First-principles data

HgZn5Se3Te3 in Cm, #8, neutral vacant zinc site (Va_{Zn}) (site 4 of 5), 36-atom cell, chemical potentials of the pure elements by DFT (r2SCAN) -> defect formation energy 2.7 eV
amorphous In45Sn34Si21 oxide by DFT (r2SCAN) (remark: a learned potential made the glass) -> static dielectric constant 12.628
PbFeP2O7 in P2_1/c, #14, 600 K by r2SCAN+U -> lattice thermal conductivity (a) 0.81 W/(m K), lattice thermal conductivity (b) 1.1 W/(m K), lattice thermal conductivity (c) 0.77 W/(m K)
Ba8Bi10O27 in R-3, #148 by DFT (r2SCAN) -> net moment 0.0 μB per atom
Ho/BAs(001) by r2SCAN with HSE06 band edges (remark: this method failed a lab check: a barrier's change between two contacts on one III–V crystal; this method failed a lab check: a barrier's change between two nitrides or other such compounds on Si or Ge; 4f levels left out) -> electron barrier 1.14 eV, hole barrier 0.62 eV
LuS(100) [Fm-3m] grown on MgAs4(100) [P4_12_12] by r2SCAN+rVV10 (remark: this method failed a lab check: work of separation) -> work of separation 1.07 J/m²
BaGaF5 in P2_12_12_1, #19, electrons in the conduction band by r2SCAN + SOC -> highest power factor over relaxation time (300 K) 3.2 ×10¹⁰ W/(m K² s), highest power factor over relaxation time (600 K) 8.8 ×10¹⁰ W/(m K² s), highest power factor over relaxation time (900 K) 15 ×10¹⁰ W/(m K² s)
CdGa2SiP4 in I-42m by DFT (r2SCAN) -> electronic permittivity by r2SCAN 9.69
Fe3Rh2 in R-3m by r2SCAN + SOC -> magnetic anisotropy constant 0.51 MJ/m³, magnetic anisotropy energy 0.069 meV per magnetic atom, magnetic anisotropy field 0.63 T, magnetic hardness parameter 0.40, bound on the energy product 695 kJ/m³, spin magnetisation 2.01 T [expt.: Fe0.6Rh0.4 (alloy): saturation moment per atom = 2.26 μB (0 K)]
Cu4Ag in P4/nmm, #129 by DFT (r2SCAN) -> interband ε2 (3 eV) 5.3, interband ε2 (5 eV) 5.8
Sr2PN3 in Cmce, #64, 300 K by DFT (r2SCAN) -> frequency below which heat is carried in 100 nm grains (50%) 79 cm-1, frequency below which heat is carried in 100 nm grains (90%) 378 cm-1
K2Zr(IO3)6 in R-3 by DFT (r2SCAN) -> rms displacement along one axis at 298 K (K) 0.150 Å, rms displacement along one axis at 298 K (Zr) 0.098 Å, rms displacement along one axis at 298 K (I) 0.102 Å, rms displacement along one axis at 298 K (O) 0.132 Å
alpha-Sc by DFT (r2SCAN) -> net moment 0.7 μB per atom
K2HgSnSe4 in I-42m, #121 by derived from AMSET without the carriers' screening of phonons (r2SCAN's bands fitted to HSE06's, with spin-orbit coupling), and from the phonons' Boltzmann equation (r2SCAN+rVV10) -> peak figure of merit with electrons at 900 K for the lattice scaled from 300 K 1.547
AgSbSCl2 in Cmcm, #63 by r2SCAN+rVV10 -> energy of formation -0.7 eV per atom
C7H5NO5Sr in P-1 by r2SCAN+rVV10 -> bulk over shear modulus 2.49, longitudinal sound speed 4.99 km/s, transverse sound speed 2.55 km/s, mean sound speed 2.86 km/s, Debye temperature 397 K, minimum lattice thermal conductivity 1.2 W/(m K)
LaCrTeO6 in P-31c, #163, 600 K by r2SCAN+U -> cubic forces at classical thermal displacements percent of harmonic 19, four phonon percent of heat carrying phonons scattering 9, tunnelling percent of conductivity 11
Fr2NaGaCl5F in I4mm, #107 by DFT-PBEsol -> bulk modulus 23 GPa
gray As in R-3m by r2SCAN+D3(BJ) -> lattice constant a 3.754 Å, density 5.743 g/cm³, mean distance to the nearest neighbour 2.513 Å, shortest distance from As to its first shell of neighbours 2.513 Å, longest distance from As to its first shell of neighbours 2.513 Å [expt.: a = 3.76, c = 10.457 Å (78 K, diffraction), density = 5.73 g/cm³ (grey, trigonal, 298 K)]
Sr3In2Sn in Cmmm, #65 by DFT (r2SCAN) -> plasma frequency 3.72 eV, rms Fermi velocity 7.81 ×10⁵ m/s, resistivity times mean free path 29.1 ×10⁻¹⁶ Ω m², lowest plasma frequency 2.44 eV, highest plasma frequency 5.07 eV, resistivity times mean free path along best axis 17.0 ×10⁻¹⁶ Ω m²
PbCeCuS4 in P2_1/m, #11 by DFT (r2SCAN) -> states at Fermi level with spin-orbit coupling 0.67 per eV per atom
Sr16Ni15FeO48 in Cm, #8 by r2SCANh -> theoretical band gap 2.1 eV
alunite (KAl3(SO4)2(OH)6) by revPBE+D3 -> isotropic shear modulus 52.3 GPa, isotropic Young's modulus 122 GPa, isotropic Poisson's ratio 0.170, elastic constant C11 182 GPa, elastic constant C12 44.8 GPa, elastic constant C13 24.4 GPa
Pd6Cu5Bi in Cmmm, #65 by DFT (r2SCAN) -> permittivity at 633 nm (ε1) -6.8, permittivity at 633 nm (ε2) 19